With DFT-r2SCAN, we obtain for InGa6Sb5As2 [R3m] (+3% biaxial strain in the (0001) plane) an a of 4.421 Å, a c-axis lattice parameter of 72.58 Å, a mass density of 5.238 g/cm^3, a ⟨d$_{NN}$⟩ of 2.606 Å, a shortest In–neighbor distance in the first coordination shell of 2.689 Å and a maximum first-shell In–neighbour separation r$_{max}$ of 2.837 Å.
Calculations on FePdNi [I4mm] with DFT-PBEsol yield an a of 2.626 Å, a c-axis lattice parameter of 10.64 Å, a mass density of 10.00 g/cm^3 and a ⟨d$_{NN}$⟩ of 2.507 Å.
Calculations on Al$_4$Nb$_3$C$_6$ [R$\bar{3}$m] with DFT-r2SCAN yield an a of 3.259 Å and a c-axis lattice parameter of 47.81 Å.
With DFT-r2SCAN, we obtain for zinc(II) sulfide [P6$_3$mc] (+1% isotropic strain within the (0001) plane) an a of 3.848 Å, a c-axis lattice parameter of 49.50 Å, a mass density of 4.078 g/cm^3, a ⟨d$_{NN}$⟩ of 2.337 Å, a shortest Zn–neighbor distance in the first coordination shell of 2.336 Å and a maximum first-shell Zn–neighbour separation r$_{max}$ of 2.349 Å. Experiment gives unstrained ZnS (16-layer polytype, P63mc) a = 3.82, c = 50.08 Å (diffraction). Experiment gives unstrained ZnS (wurtzite, P63mc) a density of 4 g/cm³.
Calculations on MgY$_3$Rh$_8$ [Cm] with DFT-r2SCAN yield an a of 9.120 Å, a b of 5.265 Å and a c-axis lattice parameter of 9.110 Å.
With DFT-PBEsol, we obtain for RbK2OCl [P4/mbm] an a of 7.053 Å, a c-axis lattice parameter of 5.503 Å, a mass density of 2.610 g/cm^3 and a ⟨d$_{NN}$⟩ of 2.760 Å.
With AM05, we obtain for copper diphosphide [P2$_1$/c] an a of 5.741 Å, a b of 4.758 Å, a c-axis lattice parameter of 7.429 Å and a unit cell parameter beta of 112.83 °. Experimentally, it has a = 5.8, b = 4.806, c = 7.526 Å (X-ray diffraction, on the paper's own axes).
With DFT-r2SCAN, we obtain for Pd3Ag2 [P4/mmm] (+1% biaxial strain in the (001) plane) an a of 2.823 Å, a c-axis lattice parameter of 19.89 Å, a mass density of 11.21 g/cm^3, a ⟨d$_{NN}$⟩ of 2.804 Å, a shortest Pd–neighbor distance in the first coordination shell of 2.760 Å and a maximum first-shell Pd–neighbour separation r$_{max}$ of 2.836 Å.
With DFT-PBEsol, we obtain for In2AlGaSe4 [P1] (-1.6% biaxial strain in the (010) plane) an a of 6.068 Å, a b of 6.287 Å, a c-axis lattice parameter of 6.733 Å, a mass density of 5.269 g/cm^3, a ⟨d$_{NN}$⟩ of 2.557 Å and a shortest Al–neighbor distance in the first coordination shell of 2.401 Å.
With DFT-HSE06, we obtain for GaAl$_2$P$_3$ [Cmc2$_1$] an a of 3.863 Å, a b of 20.06 Å, a c-axis lattice parameter of 6.346 Å, a mass density of 2.925 g/cm^3, a ⟨d$_{NN}$⟩ of 2.366 Å and a minimum interatomic distance of 2.365 Å.
With rev-vdW-DF2, we obtain for AlB$_3$N$_4$ [Cm] an a of 5.821 Å, a b of 2.603 Å, a c-axis lattice parameter of 9.180 Å, a mass density of 2.803 g/cm^3, a ⟨d$_{NN}$⟩ of 1.517 Å and a cell angle beta (conventional cell) of 100.4 °.
With vdW-DF3-opt2, we obtain for defect chalcopyrite ZnGa2Se4 [I-4] an a of 5.543 Å and a c-axis lattice parameter of 10.945 Å. When it is measured, a = 5.496, c = 10.99 Å (thiogallate).
Calculations on In$_4$Al$_3$Sb$_7$ [R3m] with DFT-HSE06 yield an a of 4.514 Å, a c-axis lattice parameter of 77.46 Å, a mass density of 5.076 g/cm^3, a ⟨d$_{NN}$⟩ of 2.738 Å, a shortest In–neighbor distance in the first coordination shell of 2.793 Å and a maximum first-shell In–neighbour separation r$_{max}$ of 2.835 Å.
With DFT-r2SCAN, we obtain for Ta$_3$TiO$_8$ [I$\bar{4}$2m] an a of 4.975 Å, a c-axis lattice parameter of 10.28 Å, a mass density of 9.383 g/cm^3 and a ⟨d$_{NN}$⟩ of 1.978 Å.
Calculations on orthorhombic lithium indium disulfide with DFT (LDA) yield an a of 6.810 Å, a b of 7.912 Å and a c-axis lattice parameter of 6.404 Å. Experiment gives it a = 6.874, b = 8.033, c = 6.462 Å (orthorhombic wurtzite-type (beta-NaFeO2 type), Pna21 setting, X-ray diffraction, on the paper's own axes).
With DFT-r2SCAN, we obtain for TaSiC$_2$ [P3m1] (-0.8% isotropic strain within the (0001) plane) an a of 3.197 Å, a c-axis lattice parameter of 27.47 Å, a mass density of 7.960 g/cm^3, a ⟨d$_{NN}$⟩ of 1.955 Å, a shortest Ta–neighbor distance in the first coordination shell of 2.030 Å and a maximum first-shell Ta–neighbour separation r$_{max}$ of 2.214 Å.
With DFT-r2SCAN, we obtain for Zn$_{\mathrm{Si}}$ (4-fold site) in IrNiSi$_4$ [R$\bar{3}$m] (1 of 16 replaced) an a of 3.907 Å, a c-axis lattice parameter of 19.33 Å, a mean dopant–neighbour distance over the 4 closest atoms of 2.481 Å and a volume change per atom of 0.295 %.
With DFT-r2SCAN, we obtain for La$_2$Cu$_3$ZnSn$_4$ [P$\bar{4}$m2] (-0.75% isotropic strain within the (001) plane) an a of 4.474 Å, a c-axis lattice parameter of 10.84 Å, a mass density of 7.717 g/cm^3, a ⟨d$_{NN}$⟩ of 2.756 Å, a shortest Cu–neighbor distance in the first coordination shell of 2.536 Å and a maximum first-shell Cu–neighbour separation r$_{max}$ of 2.667 Å.
With revPBE, we obtain for Cs$_2$Ba$_3$(P$_2$O$_7$)$_2$ [P2$_1$2$_1$2$_1$] an a of 9.149 Å, a b of 10.109 Å and a c-axis lattice parameter of 19.240 Å. In the lab, Cs2Ba3(P2O7)2 (P212121) shows a = 9.017, b = 9.606, c = 18.689 Å (296 K, diffraction, on the paper's own axes).
With DFT-HSE06, we obtain for MgScNO [Pbcm] (pressure: 1.5 GPa) an a of 7.282 Å, a b of 6.112 Å, a c-axis lattice parameter of 4.380 Å, a mass density of 3.382 g/cm^3, a ⟨d$_{NN}$⟩ of 2.045 Å and a shortest N–neighbor distance in the first coordination shell of 2.082 Å.
Calculations on BaCu2O2 [I41/amd] with DFT-HSE06 yield an a of 5.753 Å, a c-axis lattice parameter of 10.05 Å, a mass density of 5.920 g/cm^3, a ⟨d$_{NN}$⟩ of 1.994 Å and an average distance between Cu and its 2 nearest neighbours of 1.835 Å. As measured, it has a = 5.722, c = 10.064 Å (diffraction).
Calculations on Bi substituting for Ge in TiMoSiGe [Pmm2] (1 in 8) with DFT-r2SCAN yield an a of 3.064 Å, a b of 7.742 Å, a c-axis lattice parameter of 5.319 Å, a mean dopant–neighbour distance over the 12 closest atoms of 2.943 Å and a volume change per atom of 2.477 %.
With OFR2, we obtain for tongbaite (trichromium dicarbide) an a of 5.453 Å, a b of 2.781 Å and a c-axis lattice parameter of 11.377 Å. Experiment gives it a = 5.533, b = 2.829, c = 11.472 Å (diffraction, on the paper's own axes).
Calculations on triclinic CuWO4 [P-1] (-1.2% biaxial strain in the (001) plane) with DFT-r2SCAN yield an a of 4.635 Å, a b of 4.838 Å, a c-axis lattice parameter of 5.944 Å, a mass density of 7.833 g/cm^3, a ⟨d$_{NN}$⟩ of 1.850 Å and a shortest W–neighbor distance in the first coordination shell of 1.785 Å. Measurements on CuWO4 (P-1) find a = 4.71, b = 5.845, c = 4.888 Å (on the paper's own axes). Measurements on unstrained CuWO4 (P-1) find a density of 7.5 g/cm³ (298 K).